According to DFT-r2SCAN, Ag3Ga7Zn (#12) has a per-atom electron population of the occupied Ag(4d) states of 9.7, an occupied Ag 4d band center relative to the Fermi level of -5.29 eV, a per-atom electron population of the occupied Zn(3d) states of 9.9, an occupied Zn 3d band center relative to the Fermi level of -8.00 eV, a per-atom electron population of the occupied Ga(4s) states of 1.2 and an occupied Ga 4s band center relative to the Fermi level of -6.23 eV. At the r²SCAN+rVV10 with HSE06 band edges level, Sn vacancy in Ag2CdSnSeS3 (Cm) shows a zero-phonon energy for electron capture at a centre of charge +2 of 0.68 eV, a structural relaxation energy after a defect of charge +2 captures an electron of 0.57 eV, a mean phonon energy Eph for capture of an electron by the +2 charge state of 28 meV, a lower bound on the Huang–Rhys factor S for electron capture in charge state +2 of 20.4 and a classical ΔEb for nonradiative electron capture at charge +2 of 0.01 eV. According to r²SCAN+rVV10, HfPa3Rb3Se8 (#166) has a mean Bader charge on rubidium atoms of 0.79 e, a mean Bader charge on protactinium atoms of 1.88 e, a mean Bader charge on hafnium atoms of 2.00 e and a mean Bader charge on selenium atoms of -1.25 e. At the DFT-PBEsol level, NV2W (#12) shows a minimum optical phonon frequency ω_min at the Γ point (imaginary modes negative) of 163.8 cm^-1, an electron-phonon mass enhancement parameter λ of 0.672 and a mean free path of electrons at 300 K of 3.345 nm. According to DFT-r2SCAN, Na3Mn2ZrSe6 (C2/m) has a total magnetic moment per atom of 0.75 μ_B/atom. Experimentally, KBiSe2 (R-3m) has a band gap of 1.09 eV (powder, diffuse reflectance). According to RPBE, KBiSe2 (R-3m) has a calculated Eg of 1.14 eV. At the DFT-r2SCAN level, CaIrO3-type sodium zinc fluoride (remark: without LO-TO splitting) shows a highest Γ-point phonon frequency of 472 cm^-1. According to vdW-DF-cx, AlInSi2O7 (C2) has an enthalpy of formation of -2.70 eV/atom. According to DFT-r2SCAN, SnTi2Zn2 (#65) has a ρλ figure of merit along the worst transport axis of 40.6 ×10⁻¹⁶ Ω m². According to r²SCAN+rVV10, Ag(111) on TaSi2(0001) (C40 structure) has a work of separation of 2.21 J/m², a work of adhesion (lesser of the work of separation and twice the metal surface energy) of 2.21 J/m², a wetting angle of 38 deg and a vertical distance across the interface of 2.26 Å. According to DFT-r2SCAN, Sr3SbBO3 (P63/mmc) has an average electron effective mass of 0.86 m_e. In experiments on unstrained WS2 (P63/mmc), the thermal conductivity is 53 W/(m K) (bilayer), the thermal conductivity is 124 W/(m K) (in the basal plane, 295 K) and the thermal conductivity is 1.7 W/(m K) (along c, 295 K). According to rev-vdW-DF2, 3R-tungsten disulfide (+0.5% [11-20] uniaxial strain) has a minimum optical phonon frequency ω_min at the Γ point (imaginary modes negative) of 290.2 cm^-1, a lattice thermal conductivity (κxx + κyy + κzz)/3 at 300 K of 117.2 W/m-K, a phonon thermal conductivity perpendicular to the c-axis at 300 K of 174.2 W/m-K, a c-axis component of the lattice thermal conductivity tensor at 300 K of 3.196 W/m-K and an average κL at 300 K (isotopically pure) of 159.0 W/m-K. At the r²SCAN + SOC level, Cu2Ga2STe3 (#5) (remark: The undoped crystal's own electrons and holes change the coefficient by 10 μV/K or more up to 10¹⁸ per cm³ at 900 K, and the second set's often at heavier doping and lower temperature too. Those values hang on the gap, and on giving electrons and holes the same relaxation time. r2SCAN usually makes a gap too narrow. HSE06 gives these bands a gap of 1.36 eV) shows a thermoelectric power of the undoped crystal at 600 K of -372 μV K⁻¹ and a thermoelectric power of the undoped crystal at 900 K of -239 μV K⁻¹. Experimentally, unstrained MoFe2B4 (Immm) has a volume of 8.47 Å³/atom (diffraction). According to MACE-MPA-0 (machine-learned potential), MoFe2B4 (Immm) (+1% biaxial strain in the (001) plane) has an average volume per atom of 8.3 Å³/atom. According to DFT (LDA), Ba2CoLiN (#123) (fixed Ba2CoAgN cell) has a total magnetic moment per atom of 0.00 μ_B/atom. At the DFT-HSE06 level, Ag2AlInO4 (#164) shows a calculated Eg of 2.05 eV. At the r²SCAN+D3(BJ) level, a sheet of NaTaBr6 (C2/m) (1 layer) shows a cleavage energy of 0.20 J/m². According to DFT-r2SCAN, PrAg2Ge2 (I4/mmm) has an unscreened free-electron (Drude) plasma energy of 4.35 eV, a lowest bare plasma energy over all polarisations of 4.00 eV, a position of the lowest plasmon resonance of 14.00 eV, a plasmonic figure of merit −ε′/ε″ at 633 nm of 0.01, a solar-weighted absorptance of an optically thick sample of 45 % and a luminous transmittance of a 10 nm thick film of 31 %. At the r²SCAN+rVV10 level, a film of zirconium disilicide (010) on ZrCoBi (110) shows a shortest film–substrate distance of 2.24 Å. At the DFT-r2SCAN level, InLuRh (#62) shows a modulus of rigidity (G) of 26.4 GPa, a modulus of elasticity of 73.5 GPa, a ν of 0.39, a mass density of 10.7 g cm⁻³, a hydrostatic bulk modulus of 112 GPa and an A^U of 4.1. According to LDA (VWN), AsGa4In2NP4 (#1) (remark: doubtful: the gap is so narrow that the bands may be crossed or inverted) has a calculated Eg of 0.13 eV. According to r²SCAN+rVV10, a film of SiC2N4 (100) on Ba2ZrO4 (001) has a shortest film–substrate distance of 1.58 Å. According to DFT-HSE06, F4O5Sr3Ti2 (#139) has a high-frequency relative permittivity of 3.83, an optical index n of 1.96, a double refraction of 0.258, a sub-bandgap reflectance of 0.105 and an optical polarizability of 20.3 Å³ per formula unit. According to DFT-r2SCAN, LiO8 (#166) (remark: may be too low, without LO-TO splitting) has an ω_max of 1580 cm^-1.